First-principles data

When Zn2ScCa in P4/mmm is calculated with r2SCAN meta-GGA, the free-carrier plasma energy without interband screening is 4.50 eV, the smallest principal Drude plasma energy ħω_p is 3.91 eV, the energy of the lowest plasmon mode is 12.58 eV, the solar energy absorption of an opaque layer is 43 %, the luminous transmittance of a 10 nm thick film is 33 % and the spectral width of the hyperbolic regime is 0.00 eV.
We ran r2SCAN meta-GGA on TlHgRbCl6(11-20) surface in P312 (slab thickness = 3.4 Å) and found that its surface ionisation energy is 7.50 eV.
We ran r2SCAN with HSE06 band edges on a hydrogen interstitial in BeCu2SiSe4 in I-42m and found that its transition level (+/-) above Ev is 0.54 eV and its transition level (+/-) below Ec is 1.16 eV.
We ran r2SCAN meta-GGA on GaZn5 in Amm2 and found that its electric field gradient Vzz at Ga is 6.96 ×10²¹ V/m², its quadrupole asymmetry parameter for gallium is 0.45, its absolute value of the nuclear quadrupole coupling constant of gallium is 28.8 MHz and its maximum gallium nuclear quadrupole resonance (NQR) frequency is 14.9 MHz.
When Cs2K3CuSb2 in R-3m is calculated with HSE06 hybrid DFT, the theoretical smallest valence-to-conduction band separation at the same k-point is 1.87 eV, the theoretical Eg (with SOC) is 1.58 eV and the theoretical min. direct gap (incl. SOC) is 1.72 eV.
We ran HSE06 hybrid DFT on orthorhombic barium pyrophosphate and found that its theoretical smallest valence-to-conduction band separation at the same k-point is 6.97 eV and its theoretical Eg (with SOC) is 6.97 eV.
We ran r2SCAN meta-GGA on WCo2Ir in Ama2 and found that its Fermi-level DOS projected onto W 5d orbitals (per eV per W atom) is 0.44, its Fermi-level DOS projected onto Co 3d orbitals (per eV per Co atom) is 0.64 and its Fermi-level DOS projected onto Ir 5d orbitals (per eV per Ir atom) is 0.45.
When GaNi3Li2O8 in C2/m is calculated with r2SCAN+U, the saturation magnetisation μ_0M_s is 0.089 T.
When CrSiTe3 in R-3 (+2.4% uniaxial strain along [1-100]) is calculated with PET-OMat-S+D3(BJ) (machine-learned potential) (remark: without LO-TO splitting), the top zone-centre optical mode is 499 cm⁻¹. As measured, CrSiTe3 (R-3) has a highest zone-centre phonon of 518 cm⁻¹ (at a low temperature, by Raman spectroscopy, on a single crystal).
We ran r2SCAN with HSE06 band edges on Sc vacancy in ScGa3N4 in Cm (remark: further charges may be stable) and found that its emission bandwidth at 300 K for hole capture by a center of charge -1 is 0.34 eV.
We ran r2SCAN meta-GGA on AuY2N in Cmcm (remark: metallic, and in good metals electrons carry most of the heat) and found that its Pugh's ratio B/G is 2.67, its longitudinal acoustic velocity is 4.43 km/s, its vt is 2.21 km/s, its Debye-averaged speed of sound is 2.48 km/s, its Debye temperature (ΘD) is 277 K and its minimal lattice thermal conductivity (k_min) is 0.69 W m⁻¹ K⁻¹.
When lanthanum dititanate (La2Ti2O7) in P2_1 (300 K) is calculated with r2SCAN meta-GGA, the median speed of heat-carrying phonons along the lowest-κ direction is 2.5 km/s and the τ_median of heat carriers along the axis of smallest κ is 6.7 ps.
We ran r2SCAN meta-GGA on the 119Sn Mössbauer spectrum of SnIrCoMn in F-43m and found that its Sn Mössbauer isomer shift with respect to CaSnO3 or SnO2 is 1.12 mm/s and its Sn quadrupole splitting is 0.00 mm/s.
When MnFe3O10P2 in P-1 is calculated with r2SCAN+U, the average volume per atom is 11.3 Å^3/atom.
When CuGa3As2Te2 in P-4m2 (+1% biaxial strain in the (110) plane) is calculated with GW (G0W0@r2SCAN), the theoretical minimum direct band gap is 0.609 eV.
When AlSrP in Pnma is calculated with r2SCAN meta-GGA, the plasma frequency ωp is 0.87 eV, the √⟨v_F²⟩ is 3.99 ×10⁵ m/s, the resistivity–mean free path product (ρλ) is 276 ×10⁻¹⁶ Ω m², the minimum plasma energy ħω_p is 0.69 eV, the largest principal value of ωp is 1.13 eV and the ρλ along the most favorable axis is 169 ×10⁻¹⁶ Ω m².
We ran r2SCAN meta-GGA on C21H14F2O2 in P-1 and found that its r2SCAN-calculated gap in the absence of spin-orbit effects is 2.39 eV.
We ran r2SCAN meta-GGA on TiV3C2 in P3m1 (on the lattice of TiTa3C2) and found that its nearest-neighbor distance averaged over all atoms is 2.103 Å and its mean distance d_avg of the 3 nearest atoms from the V site is 2.092 Å.
We ran r2SCAN meta-GGA on AgGeTeO6 in C2/c and found that its average frequency weighted by the Ag partial VDOS is 136 cm⁻¹, its average frequency weighted by the Ge partial VDOS is 270 cm⁻¹, its average frequency weighted by the Te partial VDOS is 249 cm⁻¹ and its average frequency weighted by the O partial VDOS is 480 cm⁻¹.
When La2Pd2Ag3 in C2/m is calculated with r2SCAN meta-GGA, the g(EF) is 0.41 per eV per atom.
We ran r2SCAN meta-GGA on CuAuZr(11-20) surface in P-6m2 (slab thickness = 11.2 Å) and found that its nearest-neighbor distance averaged over all atoms is 2.691 Å, its film thickness (nucleus to nucleus) is 9.014 Å and its minimum nearest-neighbour distance is 2.563 Å.
When substitutional tin on the silicon site in magnesium orthosilicate (Mg2SiO4) in P-3m1 (12.5% Sn substitution) is calculated with HSE06 hybrid DFT, the theoretical largest energy gap near the Fermi level is 5.760 eV and the theoretical energy gap between occupied and unoccupied states is 5.760 eV. Experimentally, undoped Mg2SiO4 (forsterite, Pnma) has an optical gap of 7.5 eV (single crystal, onset of absorption, possibly excitonic, band gap may be higher, optical transmission).
We ran r2SCAN meta-GGA on Am3CuGeS7 in P6_3 and found that its g(EF) is 0.42 per eV per atom.
When a Cd0.875Zn0.125Te/Cd0.25Zn0.75Te heterostructure, (001) orientation, at the in-plane lattice constant of Zn0.25Cd0.75Te is calculated with HSE06 + spin-orbit coupling, the barrier height for electrons going from Cd0.875Zn0.125Te to Cd0.25Zn0.75Te is 0.263 eV, the barrier height for holes going from Cd0.875Zn0.125Te to Cd0.25Zn0.75Te is -0.0898 eV, the theoretical energy gap of Cd0.875Zn0.125Te is 1.30 eV and the theoretical energy gap of Cd0.25Zn0.75Te is 1.48 eV.